Simulation summary

tetragonal ScSn2 (I41/amd) by r2SCAN => plasma energy 4.3 eV, root mean square Fermi speed 0.56 ×10⁶ m/s, states of both spins at Fermi level 0.53 per eV per atom, electron phonon coupling lambda 0.52, transport electron phonon coupling 0.51, phonon energy below which half of the transport coupling lies 14 meV
C14 HfMn2 (P63/mmc) by r2SCAN0 => formation energy -0.01 eV per atom; vs lab value: formation enthalpy = -60.9 kJ/mol (powder, high-temperature direct synthesis calorimetry)
GdH3 (P63/mmc) by r2SCAN => bulk over shear modulus 1.49, longitudinal sound speed 4.89 km/s, transverse sound speed 2.91 km/s, mean sound speed 3.22 km/s, Debye temperature 444 K, minimum lattice thermal conductivity 1.3 W/(m K)
tetragonal BaZnSe2 (P42/m) by r2SCAN+rVV10 => elastic constant (C11) 41.5 GPa, elastic constant (C12) 13.3 GPa, elastic constant (C13) 21.9 GPa, elastic constant (C33) 54.4 GPa, elastic constant (C44) 17.4 GPa, elastic constant (C66) 8.0 GPa
Li47MoO24 (Pm) by r2SCAN (remark: the magnetic order is undecided) => largest atomic moment 1.57 μB, magnetisation 0.06 T, lead of parallel spins over the best other order -0.7 meV per magnetic atom
tetragonal Pt5AlGe (P4/mmm) by r2SCAN => colour CIELAB (L*) 83, colour CIELAB (a*) 2, colour CIELAB (C*) 4
orthorhombic BaPt2Si (Pnma) by r2SCAN => interband ε2 (3 eV) 11, interband ε2 (5 eV) 5.9
Pnma Ni2Si(001) on C2/m SrBi2O4(100) by r2SCAN+rVV10 => shortest distance across 1.65 Å, interface dipole 2.76 eV
Sc2CoZn3 (R-3m) by r2SCAN => absorption of a small sphere in water (400 to 700 nm) 20 μm²/μm³, absorption of a small sphere in water (700 to 1350 nm) 5.5 μm²/μm³
triclinic C20H12Cd3N2O12 (P-1) by r2SCAN+rVV10 => electron mass (at 17° from the normal to the ab plane) 2.2 m_e, electron mass (at 15° from [1−10]) 3.8 m_e, electron mass (at 21° from [111]) 9.3 m_e
trigonal Gd2GeAt2 (P-3m1) by r2SCAN+rVV10 => field gradient's asymmetry (At) 0.00
Zn2GaAsO6 (C2/c) by r2SCAN shifted to the HSE06 gap => refractive index at 589 nm (along a) 1.92, refractive index at 589 nm (along b) 1.95, refractive index at 589 nm (perpendicular to the ab plane) 1.95
monoclinic Rh2Pt5 (C2/m), uniaxial [100] strain of +2% by r2SCAN => density of states within about 0.2 eV of the Fermi level 1.792 states/eV per atom, energy relative to the unstrained cell 3.367 meV/atom, uniaxial stress, positive in tension 3.538 GPa
trigonal BSO4F (P3) by GW (G₀W₀@r2SCAN) => theoretical band gap 11.14 eV
triclinic SrAsO3 (P1) by r2SCAN => vibrational free energy (50 K) 62 meV/atom, vibrational free energy (100 K) 59 meV/atom, vibrational free energy (200 K) 45 meV/atom, vibrational free energy (298 K) 23 meV/atom, vibrational free energy (600 K) -81 meV/atom, vibrational free energy (1000 K) -273 meV/atom
tetragonal Ca3ScSn12 (P4/mmm) by r2SCAN => mean Bader basin volume (Ca) 14.4 Å³, mean Bader basin volume (Sc) 13.6 Å³, mean Bader basin volume (Sn) 29.9 Å³
monoclinic In4BiSb3 (P2/m) by r2SCAN+rVV10 => formation energy -0.12 eV per atom
hexagonal Zr3AuC2 (P63/mmc) by r2SCAN => reflectance (450 nm) 44 %, reflectance (550 nm) 45 %, reflectance (633 nm) 47 %, reflectance (650 nm) 48 %
triclinic CuAl6(PO4)4(OH)8·4H2O (P-1) by r2SCAN => elastic constant (C11) 154 GPa, elastic constant (C12) 49.1 GPa, elastic constant (C13) 47.8 GPa, elastic constant (C22) 174 GPa, elastic constant (C23) 50.2 GPa, elastic constant (C33) 196 GPa
cubic FeIr (Pm-3m) by r2SCAN => magnetic moment 0.00 μB per atom
cubic TiRhP (F-43m) by PBEsol => volume 15.4 Å³ per atom
cubic SnF3 (Fm-3m), electron transport by r2SCAN with spin–orbit coupling => highest power factor over relaxation time (300 K) 12 ×10¹⁰ W/(m K² s), highest power factor over relaxation time (600 K) 33 ×10¹⁰ W/(m K² s), highest power factor over relaxation time (900 K) 55 ×10¹⁰ W/(m K² s)
monoclinic Bi2O2(SO4) (C2/c) by r2SCAN => elastic constant (C44) 59.6 GPa, elastic constant (C55) 39.7 GPa, elastic constant (C66) 40.8 GPa, elastic constant (C15) -8.6 GPa, elastic constant (C25) 2.6 GPa, elastic constant (C35) 2.6 GPa
orthorhombic MgHfSe3 (Cmc21) by r2SCAN+rVV10 shifted to the HSE06 gap => theoretical onset above band gap 0.17 eV, onset of direct absorption at 10 per μm 2.89 eV, direct absorption at 589 nm 0.21 per μm, efficiency of an ideal solar cell 0.5 μm thick by direct absorption 16.8 %
tetragonal Y2AuAl (P4/mmm) by r2SCAN => colour CIELAB (L*) 77, colour CIELAB (a*) -1, colour CIELAB (b*) 4, colour CIELAB (C*) 4
RaMnH9 (P63/mmc) by r2SCAN => mean Bader charge (Ra) 1.61 e, mean Bader charge (Mn) 0.78 e, mean Bader charge (H) -0.27 e
trigonal NaYMgCl6 (P-31c) by r2SCAN+rVV10 => formation energy -2.42 eV per atom
orthorhombic Ag3AsS4(010) with a cubic Pd(110) overlayer by r2SCAN+rVV10 with HSE06 band edges (remark: this method failed a lab check: a barrier's change between two metals on one substrate) => electron barrier 0.769 eV, hole barrier 0.819 eV
tetragonal Sr2Au2In (P4/mbm) by r2SCAN => mean Bader basin volume (Sr) 19.3 Å³, mean Bader basin volume (Au) 32.7 Å³, mean Bader basin volume (In) 35.0 Å³
Cu2CdGeSeS3 (P1), P1 order with 50% unlike pairs by HSE06 => theoretical band gap 1.37 eV
monoclinic Fe2AuBr8 (C2/m) by r2SCAN+U+rVV10 => energy above hull 102 meV/atom, density 4.75 g/cm³, formation energy with spin-orbit coupling -0.423 eV/atom
tetragonal TiCuSb (001) (I4/mmm), film thickness 13.4 Å by r2SCAN => work function 3.69 eV